diindium pentatelluride [I4/m] was studied in r²SCAN+rVV10 shifted to the HSE06 gap, where its refractive index at long wavelengths equals 3.55, its electronic permittivity equals 12.6, its refractive index at 589 nm equals 4.85, its birefringence at long wavelengths equals 0.705, its birefringence at 589 nm equals 1.522 and its onset of direct absorption at 1 per μm equals 1.62 eV.
Within r²SCAN shifted to the HSE06 gap, AlMgO5P [P21/c] is found to have a refractive index at long wavelengths of 1.54, an electronic permittivity of 2.36, a refractive index at 589 nm of 1.55, a birefringence at long wavelengths of 0.004, a birefringence at 589 nm of 0.004 and a Abbe number of 84.
Br4K2Se [I4/mmm] was studied in r²SCAN+rVV10 shifted to the HSE06 gap, where its refractive index at long wavelengths equals 2.02, its electronic permittivity equals 4.06, its refractive index at 589 nm equals 2.13, its birefringence at long wavelengths equals 0.546, its birefringence at 589 nm equals 0.675 and its Abbe number equals 11.
Au3P11 [Cm] was studied in r²SCAN shifted to the HSE06 gap, where its refractive index at long wavelengths equals 3.61, its electronic permittivity equals 13.0, its refractive index at 589 nm equals 4.83, its birefringence at long wavelengths equals 0.078, its birefringence at 589 nm equals 0.327 and its onset of direct absorption at 1 per μm equals 1.74 eV.
Within r²SCAN+rVV10 shifted to the HSE06 gap, LaPaS6Sr2 [R3] is found to have a refractive index at long wavelengths of 2.28, an electronic permittivity of 5.19, a refractive index at 589 nm of 2.41, a birefringence at long wavelengths of 0.013, a birefringence at 589 nm of 0.011 and a Abbe number of 12.
As measured, SrF2 (Fm-3m) has a refractive index of 1.442 (at 589 nm, 298 K) and an electronic permittivity of 2.07 (fluorite, 80 K). fluorite-type strontium fluoride was studied in r²SCAN shifted to the HSE06 gap, where its refractive index at long wavelengths equals 1.46, its electronic permittivity equals 2.13, its refractive index at 589 nm equals 1.46, its Abbe number equals 110, its onset of direct absorption at 1 per μm equals 9.12 eV and its computed onset above band gap equals 0.10 eV.
Within r²SCAN+rVV10 shifted to the HSE06 gap, Cu2Te4TiTl2 [C222] is found to have a refractive index at long wavelengths of 3.34, an electronic permittivity of 11.2, a refractive index at 589 nm of 4.76, a birefringence at long wavelengths of 0.064, a birefringence at 589 nm of 0.387 and an onset of direct absorption at 1 per μm of 1.57 eV.
phosphorus oxynitride [P1] was studied in r²SCAN shifted to the HSE06 gap, where its refractive index at long wavelengths equals 1.73, its electronic permittivity equals 3.00, its refractive index at 589 nm equals 1.75, its birefringence at long wavelengths equals 0.094, its birefringence at 589 nm equals 0.102 and its Abbe number equals 58.
When BN (cubic, F-43m) is measured, the electronic permittivity is 4.5 (300 K). When BN (hexagonal layered (hBN), P63/mmc) is measured, the size of the birefringence is 0.9 (single crystal, at 250 nm, optically negative, imaging spectroscopic ellipsometry). When BN (phase not stated) is measured, the refractive index is 2.117 (at 589 nm, 4-coordinate polymorph). Within r²SCAN shifted to the HSE06 gap, wurtzite boron nitride is found to have a refractive index at long wavelengths of 2.05, an electronic permittivity of 4.21, a refractive index at 589 nm of 2.07, a birefringence at long wavelengths of 0.031, a birefringence at 589 nm of 0.032 and a Abbe number of 92.
Within r²SCAN+rVV10 shifted to the HSE06 gap, As2Ba2Sr [P21/c] is found to have a refractive index at long wavelengths of 2.74, an electronic permittivity of 7.51, a refractive index at 589 nm of 3.58, a birefringence at long wavelengths of 0.073, a birefringence at 589 nm of 0.113 and an onset of direct absorption at 1 per μm of 1.97 eV.
Within r²SCAN shifted to the HSE06 gap, ILi2O6Tl [R3] is found to have a refractive index at long wavelengths of 2.07, an electronic permittivity of 4.30, a refractive index at 589 nm of 2.17, a birefringence at long wavelengths of 0.008, a birefringence at 589 nm of 0.023 and an onset of direct absorption at 1 per μm of 2.99 eV.
Within r²SCAN+U shifted to the HSE06 gap, Ba2FeScO5 [Cmc21] is found to have a refractive index at long wavelengths of 1.97, an electronic permittivity of 3.88, a refractive index at 589 nm of 2.01, a birefringence at long wavelengths of 0.062, a birefringence at 589 nm of 0.069 and a Abbe number of 29.
Within r²SCAN+rVV10 shifted to the HSE06 gap, FrNa2P [Pmmn] is found to have a refractive index at long wavelengths of 2.64, an electronic permittivity of 6.98, a refractive index at 589 nm of 2.96, a birefringence at long wavelengths of 0.236, a birefringence at 589 nm of 0.476 and an onset of direct absorption at 1 per μm of 0.94 eV.
Within r²SCAN shifted to the HSE06 gap, Nd2Ti2O5S2 [I4/mmm] is found to have a refractive index at long wavelengths of 2.39, an electronic permittivity of 5.69, a refractive index at 589 nm of 2.51, a birefringence at long wavelengths of 0.013, a birefringence at 589 nm of 0.024 and an onset of direct absorption at 1 per μm of 2.81 eV.
InSeTeY [R3m] was studied in r²SCAN+rVV10 shifted to the HSE06 gap, where its refractive index at long wavelengths equals 3.05, its electronic permittivity equals 9.31, its refractive index at 589 nm equals 3.68, its birefringence at long wavelengths equals 0.246, its birefringence at 589 nm equals 0.498 and its onset of direct absorption at 1 per μm equals 2.44 eV.
Within r²SCAN+rVV10 shifted to the HSE06 gap, Cl4F2Rb2Ta [C2/m] is found to have a refractive index at long wavelengths of 1.68, an electronic permittivity of 2.84, a refractive index at 589 nm of 1.72, a birefringence at long wavelengths of 0.099, a birefringence at 589 nm of 0.126 and an onset of direct absorption at 1 per μm of 2.83 eV.
Within r²SCAN+rVV10 shifted to the HSE06 gap, PbRb2Se4Zr [P2/m] is found to have a refractive index at long wavelengths of 2.74, an electronic permittivity of 7.50, a refractive index at 589 nm of 3.43, a birefringence at long wavelengths of 0.532, a birefringence at 589 nm of 1.503 and an onset of direct absorption at 1 per μm of 1.82 eV.
CrSe3Si [R-3] was studied in r²SCAN+rVV10 shifted to the HSE06 gap, where its refractive index at long wavelengths equals 2.91, its electronic permittivity equals 8.45, its refractive index at 589 nm equals 3.36, its birefringence at long wavelengths equals 0.361, its birefringence at 589 nm equals 0.531 and its onset of direct absorption at 1 per μm equals 2.37 eV.
Within r²SCAN shifted to the HSE06 gap, RbKPtC2 [P3m1] is found to have a refractive index at long wavelengths of 2.52, an electronic permittivity of 6.35, a refractive index at 589 nm of 2.89, a birefringence at long wavelengths of 1.482, a birefringence at 589 nm of 2.331 and an onset of direct absorption at 1 per μm of 1.73 eV.
Cl4Cs2I2W [I4/mmm] was studied in r²SCAN+U+rVV10 shifted to the HSE06 gap, where its refractive index at long wavelengths equals 1.99, its electronic permittivity equals 3.95, its refractive index at 589 nm equals 2.09, its birefringence at long wavelengths equals 0.100, its birefringence at 589 nm equals 0.128 and its onset of direct absorption at 1 per μm equals 3.31 eV.
HfP2Se6 [R3] was studied in r²SCAN+rVV10 shifted to the HSE06 gap, where its refractive index at long wavelengths equals 2.75, its electronic permittivity equals 7.57, its refractive index at 589 nm equals 3.11, its birefringence at long wavelengths equals 0.352, its birefringence at 589 nm equals 0.473 and its onset of direct absorption at 1 per μm equals 2.45 eV.
K3O6RbSe2 [P-3] was studied in r²SCAN shifted to the HSE06 gap, where its refractive index at long wavelengths equals 1.63, its electronic permittivity equals 2.66, its refractive index at 589 nm equals 1.65, its birefringence at long wavelengths equals 0.094, its birefringence at 589 nm equals 0.102 and its Abbe number equals 42.
Within r²SCAN shifted to the HSE06 gap, ClO2PuSr [P21/m] is found to have a refractive index at long wavelengths of 1.91, an electronic permittivity of 3.64, a refractive index at 589 nm of 2.03, a birefringence at long wavelengths of 0.112, a birefringence at 589 nm of 0.248 and an onset of direct absorption at 1 per μm of 2.33 eV.
Ag3Se4Ta [P-43m] was studied in r²SCAN+rVV10 shifted to the HSE06 gap, where its refractive index at long wavelengths equals 2.42, its electronic permittivity equals 5.84, its refractive index at 589 nm equals 2.62, its onset of direct absorption at 1 per μm equals 2.99 eV, its computed onset above band gap equals 0.49 eV and its onset of direct absorption at 10 per μm equals 3.15 eV.